Simulation summary

r2SCAN gives Mn₄Ti₄N (space group No. 53) a bulk elastic modulus of 94 GPa. r2SCAN gives ScLaS₃ (space group No. 62) a bulk elastic modulus of 79 GPa. r2SCAN predicts that RbB₃O₅ (space group No. 19) has a bulk elastic modulus of 28 GPa. r2SCAN predicts that NiB₄ (space group No. 166) has a bulk elastic modulus of 258 GPa. r2SCAN predicts that AlCu₂Y₂ (space group No. 71) has a bulk elastic modulus of 83 GPa. r2SCAN predicts that Cu₃Rh₄Ge (space group No. 139) has a bulk elastic modulus of 214 GPa. r2SCAN+U predicts that α-Fe₂O₅P has a bulk elastic modulus of 139 GPa. r2SCAN+U predicts that ZnCoF4 (space group P21/c) has a bulk elastic modulus of 116 GPa. r2SCAN predicts that V₆GeP (space group No. 200) has a bulk elastic modulus of 210 GPa. r2SCAN gives V5Sb (space group Cmmm) a bulk elastic modulus of 149 GPa. r2SCAN predicts that Hf₂ScN₃ (space group No. 186) has a bulk elastic modulus of 253 GPa. r2SCAN predicts that Nb₃Ta₂Ti₂ (space group No. 12) has a bulk elastic modulus of 157 GPa. r2SCAN+rVV10 predicts that SrBa₅S₆ (space group No. 12) has a bulk elastic modulus of 48 GPa. As measured, Ir2Ti4O (Fd-3m) has a bulk modulus of 251.8 GPa. r2SCAN predicts that Ir₂Ti₄O (space group No. 227) has a bulk elastic modulus of 221 GPa. r2SCAN+rVV10 predicts that C12H12CuN2O6 (space group Cc) has a bulk elastic modulus of 31 GPa. r2SCAN gives Cr₂CeB₆ (space group No. 71) a bulk elastic modulus of 249 GPa.